Computed values

Within r²SCAN+rVV10, Rb3Ac2PuS6 [C2/m] is found to have a theoretical bandgap of 1.03 eV.
Cs2SnSb [Pmc21] was studied in r²SCAN+rVV10, where its theoretical bandgap equals 0.10 eV.
monoclinic SrAg2RhF8 [P2/m, no. 10] was studied in HSE06, where its theoretical bandgap equals 0.00 eV.
Within PBEsol, orthorhombic InGaAl2N4 [Amm2, no. 38] (-0.5% biaxial strain in the (001) plane) is found to have a theoretical bandgap of 1.62 eV.
Within DD-RSH-CAM with spin-orbit coupling, orthorhombic ordered W0.5Mo0.5Se2 [Pmma, no. 51] is found to have a theoretical bandgap of 1.31 eV. Experiment gives W0.5Mo0.5Se2 (monolayer, P63/mmc) an optical gap of 1.57 eV (monolayer, 300 K, photoluminescence).
MnI3 [C2/m] was studied in r²SCAN+U+rVV10, where its theoretical bandgap equals 0.00 eV.
Within HSE06, β-Sn3N4 [P63/m] is found to have a theoretical bandgap of 1.40 eV. Experimentally, Sn3N4 (γ, spinel, Fd-3m) has a band gap of 1.55 eV.
GeSi2 [Imma] (-3% biaxial strain in the (001) plane, other dimensions held) was studied in HSEsol, where its theoretical bandgap equals 0.69 eV.
Sc4GaPSe2 [P2/m] was studied in r²SCAN, where its theoretical bandgap equals 0.00 eV.
orthorhombic Ga6AlPSb6 [Imm2, no. 44] was studied in HSE06, where its theoretical bandgap equals 0.92 eV.
Within WC, cubic TaCoSi [F-43m, no. 216] is found to have a theoretical bandgap of 1.27 eV.
tetragonal Ag6CdGe [P4/mmm, no. 123] was studied in HSE06, where its theoretical bandgap equals 0.00 eV.
Within HSE06, monoclinic NaAsS2 [C2/c, no. 15] is found to have a theoretical bandgap of 2.17 eV. Experimentally, NaAsS2 (P21/c) has a band gap of 2.23 eV.
orthorhombic TlMnScTe3 [Cmcm, no. 63] was studied in HSE06, where its theoretical bandgap equals 1.66 eV.
Within HSE12s, SrMnNiGe2 [I-4m2] is found to have a theoretical bandgap of 0.00 eV.
cubic Ba4NpTa3O12 [Im-3m, no. 229] was studied in HSE06, where its theoretical bandgap equals 0.00 eV.
AsSe2 [C2/m] was studied in HSE06+D3(BJ), where its theoretical bandgap equals 1.10 eV.
rhombohedral ordered InSe0.75S0.25 [R3m, no. 160] (-0.5% uniaxial strain along [11-20]) was studied in TM, where its theoretical bandgap equals 0.77 eV.
monoclinic Y2SnSe4 [C2/m, no. 12] was studied in HSE06, where its theoretical bandgap equals 1.93 eV.
trigonal Ge6SSeTe4 [P3m1, no. 156] (-3% biaxial strain in the (0001) plane) was studied in HSE06 (remark: doubtful: so small a gap may close between the k-points), where its theoretical bandgap equals 0.08 eV.
Within HSE06, tetragonal La2Pd2PBiO2 [P4mm, no. 99] is found to have a theoretical bandgap of 0.00 eV.
Within HSE06, rhombohedral Mg2CdHg4Te7 [R3m, no. 160] is found to have a theoretical bandgap of 0.60 eV.
Within HSE06, AgPdBr4 [C2/c] is found to have a theoretical bandgap of 0.96 eV.
ceria (cerium dioxide) [Fm-3m, no. 225] (+0.75% uniaxial strain along [001]) was studied in SOGGA, where its theoretical bandgap equals 1.97 eV. In experiments on unstrained CeO2 (fluorite, Fm-3m), the band gap is 3.23 eV (diffuse reflectance).